Computed values

DFT-HSE06 run on NaAg2F6 (space group C2/c) finished: calculated electronic band gap = 2.1 eV
DFT-HSE06 run on CaIrO3 (space group Pnma) finished: calculated electronic band gap = 0.3 eV; vs observed: CaIrO3 (post-perovskite, Cmcm): band gap = 0.34 eV (resistivity)
DFT-HSE06 run on Ba5SbP2 (space group I4/mcm) finished: calculated electronic band gap = 0.1 eV
r²SCAN0 run on forsterite (Mg2SiO4) (space group Pnma), on the r2SCAN structure finished: calculated electronic band gap = 7.9 eV; vs observed: optical gap = 7.5 eV (forsterite, single crystal, onset of absorption, possibly excitonic, band gap may be higher, optical transmission)
optB88-vdW run on Ba2ZrS4 (space group I4/mmm) finished: calculated electronic band gap = 0.6 eV
DFT-HSE06 run on Rb2Se2O5 (space group P1) finished: calculated electronic band gap = 4.9 eV
DFT-HSE06 run on CoNiInSb (space group P21), (100) surface, 4.9 Å film finished: calculated electronic band gap = 0.0 eV
DFT-HSE06 run on SrTh(CN2)3 (space group R3) finished: calculated electronic band gap = 4.8 eV
r²SCANh run on Ce2S3O (space group Pn-3m) finished: calculated electronic band gap = 1.6 eV
DFT-r2SCAN run on AlP (space group P42/mnm), (100) plane strained biaxially by +0.5% finished: calculated electronic band gap = 2.1 eV; vs observed: unstrained AlP (cubic, F-43m): band gap = 2.42 eV
rev-vdW-DF2 run on 2H-WTe2 finished: calculated electronic band gap = 0.8 eV; vs observed: WTe2 (1T'): band gap = 0.06 eV (monolayer, film, epitaxial, approximate, spin-orbit gap, STS and ARPES)
HISS run on KIrS2 (space group P-3m1) finished: calculated electronic band gap = 3.0 eV
DFT-HSE06 run on Ca2HgCdMo4O16 (space group P-4) finished: calculated electronic band gap = 3.5 eV
DFT-HSE06 run on Ba5Re3O11 (space group Immm) finished: calculated electronic band gap = 1.9 eV
DFT-HSE06 run on Ni3TiSb2(PO4)6 (space group R3) finished: calculated electronic band gap = 2.5 eV
DFT-r2SCAN run on In4SeS3 (space group Cm), (100) plane strained biaxially by -1% finished: calculated electronic band gap = 1.3 eV
r²SCANh run on BeCdSi2As4 (space group I-4) finished: calculated electronic band gap = 1.9 eV
DFT-HSE06 run on Cu2O3 (space group R-3c) finished: calculated electronic band gap = 2.1 eV
DFT-HSE06 run on AgGa5Se4S4 (space group P-42m) finished: calculated electronic band gap = 1.5 eV
DFT-HSE06 run on Al5AsSb4 (space group Imm2), under 1 GPa pressure finished: calculated electronic band gap = 1.6 eV
G0W0 from PBE run on LiYF4 (space group I41/a), based on the r2SCAN crystal structure finished: calculated electronic band gap = 12.1 eV; vs observed: band gap = 10.0 eV (scheelite)
DFT-r2SCAN run on BaSr3Zr4O12 (space group P-42m) finished: calculated electronic band gap = 4.1 eV
DD-RSH-CAM run on Ca3N2 (space group Pnma) finished: calculated electronic band gap = 2.4 eV; vs observed: Ca3N2 (α, anti-bixbyite, Ia-3): band gap = 1.55 eV
DFT-PBEsol run on Cs2Rb2TeSe (space group C2/c), ordered Imma structure (remark: doubtful: it relaxed to a cell whose proportions differ from the given one's by over 8%) finished: calculated electronic band gap = 1.9 eV